{"formula": "Ni9VSc2", "sg": "P4/mmm", "xc": "r²SCAN", "ε2 at 3 eV excluding the intraband (Drude) term": 20, "ε2 at 5 eV excluding the intraband (Drude) term": 8.4}
{"formula": "zinc(II) oxide", "sg": "I4/m", "measured": "ZnO (P63mc): volume = 11.90 Å³/atom (293 K, diffraction)", "xc": "BEEF-vdW", "volume [Å³ per atom]": 14.9}
{"formula": "MnCoCaGe2", "sg": "I-4m2", "case": "+1% biaxial strain in the (001) plane", "xc": "GGA-PBEsol", "remark": "without LO-TO splitting", "top zone-centre optical mode [cm^-1]": 300}
{"formula": "glassy Ge13Se55Te32", "xc": "r2SCAN+rVV10", "remark": "a learned potential made the glass", "specific heat capacity in the harmonic approximation at 100 K [kJ/(kg K)]": 0.198, "specific heat capacity in the harmonic approximation at 150 K [kJ/(kg K)]": 0.229, "specific heat capacity in the harmonic approximation at 200 K [kJ/(kg K)]": 0.243, "specific heat capacity in the harmonic approximation at 250 K [kJ/(kg K)]": 0.251, "specific heat capacity in the harmonic approximation at 300 K [kJ/(kg K)]": 0.255, "specific heat capacity in the harmonic approximation at 400 K [kJ/(kg K)]": 0.260}
{"formula": "LiPdF4", "sg": "P21/c", "xc": "HSE06", "calculated E_gap [eV]": 2.81}
{"formula": "phosphonium bromide", "sg": "P4/nmm", "case": "+4.5% shear strain between [100] and [001]", "xc": "HSE06+D3", "minimum optical phonon frequency ω_min at the Γ point (imaginary modes negative) [cm^-1]": 61.00}
{"formula": "La2Zn4GaAl3", "sg": "P-4m2", "xc": "r²SCAN", "ε2 at 3 eV excluding the intraband (Drude) term": 17, "ε2 at 5 eV excluding the intraband (Drude) term": 8.2}
{"formula": "Rb2NaUSe4", "sg": "P2/m", "xc": "r2SCAN+rVV10", "4p orbital population per Rb atom (occupied states)": 6.0, "occupied Rb 4p band center relative to the valence band maximum [eV]": -10.63, "6d orbital population per U atom (occupied states)": 2.6, "5f orbital population per U atom (occupied states)": 2.8, "occupied U 5f band center relative to the valence band maximum [eV]": -0.67, "4p orbital population per Se atom (occupied states)": 4.7}
{"formula": "Bi2Ga2Cs", "sg": "I4/mmm", "xc": "r2SCAN+rVV10", "bandwidth of hyperbolic dispersion [eV]": 0.70, "mean imaginary part of the interband dielectric function from 800 to 2500 nm": 2.5}
{"formula": "(S12)(CO2)", "sg": "R-3m", "case": "P on S's site", "xc": "the study of a defect (r2SCAN+rVV10, along one configuration coordinate)", "room-temperature linewidth of the acceptor emission band [eV]": 0.26, "Huang–Rhys parameter S of the defect center": 8.4}
{"formula": "LaHTe2", "sg": "P2_1/m", "xc": "GGA-PBEsol", "minimum optical phonon frequency ω_min at the Γ point (imaginary modes negative) [cm^-1]": -53.77}
{"formula": "Sn3Ti2S4Se6", "sg": "P3m1", "case": "on the lattice of Hf2Sn3S4Se6", "xc": "HSE06+D3(BJ)", "calculated E_gap [eV]": 0.64}
{"formula": "Ag3Na3P2", "sg": "R-3m", "xc": "r²SCAN", "m*_DOS (electrons) [m_e]": 0.37, "Nc at 300 K [cm⁻³]": 5.6e+18, "energy difference between the first and second conduction bands [eV]": 0.92, "hole effective mass [m_e]": 0.56, "effective hole mass for density of states calculations [m_e]": 1.3, "NV (300 K) [cm⁻³]": 3.5e+19}
{"formula": "β-gallia", "case": "+1% biaxial strain in the (001) plane", "measured": "unstrained Ga2O3 (β, C2/m): electronic permittivity = 3.57, refractive index = 1.95 (at 589 nm)", "xc": "GGA-PBEsol", "minimum optical phonon frequency ω_min at the Γ point (imaginary modes negative) [cm^-1]": 106.0, "average electronic part of the relative permittivity": 4.208, "direction-averaged n(0)": 2.051}
{"formula": "Heusler Co2TiGe", "xc": "PBEsol+DMFT", "largest paramagnetic-state d-shell local moment at long times [μB]": 0.498, "largest instantaneous d-shell magnetic moment [μB]": 1.436, "quasiparticle mass enhancement": 1.903}
{"formula": "IrCuAc2O8", "sg": "P-1", "xc": "HSE06", "calculated E_gap [eV]": 1.04}